Zn8Te7S (No. 111) was studied in r2SCAN+rVV10, where its formation energy per atom equals -0.57 eV per atom.
Fe2CrGe (I4/mmm) was studied in r2SCAN, where its formation energy per atom equals 0.06 eV per atom.
CdSiAsP (No. 24) was studied in HSE06, where its formation energy per atom equals -0.23 eV per atom.
Experiment gives AlLi (Fd-3m) a formation enthalpy of -48.6 kJ/mol (experimental value quoted from Barin's thermochemical tables). Within PET-OMat (a learned potential that was trained on PBE), at its own relaxed structure and not DFT's, β-AlLi (No. 227) is found to have a formation energy per atom of -0.19 eV per atom.